## Mo<sub>3</sub>MgS<sub>4</sub> in P-1
r2SCAN shifted to the HSE06 gap results
calculated onset above band gap: 0.20 eV
onset of direct absorption at 10 per μm: 2.33 eV
direct absorption at 589 nm: 1.6 per μm
efficiency of an ideal solar cell 0.5 μm thick by direct absorption: 19.2 %

## α-copper(II) pyrophosphate
r²SCAN results
Curie Weiss temperature: -79 K
experimental value: Curie-Weiss temperature -61 K (from the magnetic susceptibility, on a powder)

## WCrLa<sub>3</sub>O<sub>6</sub>S<sub>3</sub> in P6<sub>3</sub>/m
r²SCAN results
mean on site force constant (La): 147 N/m
mean on site force constant (Cr): 198 N/m
mean on site force constant (W): 645 N/m
mean on site force constant (O): 200 N/m
mean on site force constant (S): 128 N/m

## UScLi<sub>4</sub>O<sub>6</sub> in C2
r2SCAN+U results
sizes of spin moments (with spin-orbit coupling, U): 0.82 μB
net spin moment (with spin-orbit coupling): 0.94 μB per formula unit

## Sn<sub>2</sub>BiBa<sub>3</sub>O<sub>9</sub> in P-3m1
r²SCAN results
field gradient Vzz (Bi): 0.10 ×10²¹ V/m²
field gradient's asymmetry (Bi): 0.00
quadrupole coupling size (Bi): 1.05 MHz
highest NQR line (Bi): 0.174 MHz
field gradient Vzz (Sn): -0.53 ×10²¹ V/m²
field gradient's asymmetry (Sn): 0.00

## CoCu2 in Cmcm
HISS results
density of states within about 0.4 eV of the Fermi level: 0.260 states/eV per atom
spin polarisation near the Fermi level: -18.85 %
largest spin moment on one atom: 1.976 μB

## M'-lutetium tantalate (10-1) surface, O termination above LuTaO<sub>2</sub>, from the bulk band edges
r²SCAN results
surface ionization energy: 7.48 eV

## Sr(H<sub>2</sub>PO<sub>2</sub>)<sub>2</sub> (strontium hypophosphite) in C2/c
r2SCAN+rVV10 results
highest phonon frequency: 2448 cm-1
mean phonon frequency: 782 cm-1
Debye temperature of the mean phonon frequency: 1499 K
widest phonon gap: 1210 cm-1
zero point energy: 145.4 meV/atom
isochoric specific heat at 298 K: 0.667 J/(g K)